Crystal & Symmetry & Case & Functional & Result & lab value \\
\hline
NaBaIrH6 & F-43m & - & r2SCAN, of the electrons alone, at long wavelengths & refractive index 1.864; double refraction 0.000 & - \\
NaCu2Mo2Cl9 & P-6 & - & r2SCAN meta-GGA & largest atomic magnetic moment 1.75 μB; spontaneous magnetization 0.00 T & - \\
KAlS2 & I-42d & - & r2SCAN+rVV10 & ρ 2.21 g/cm^3; ΔE vs. competing phases 55 meV/atom; cohesive energy 4.18 eV/atom & - \\
bcc K & - & uniaxial [110] strain of +1% & r2SCAN meta-GGA & volume per atom 76 Å³ per atom & unstrained K (Im-3m): volume = 72.23 Å³/atom (78 K, diffraction) \\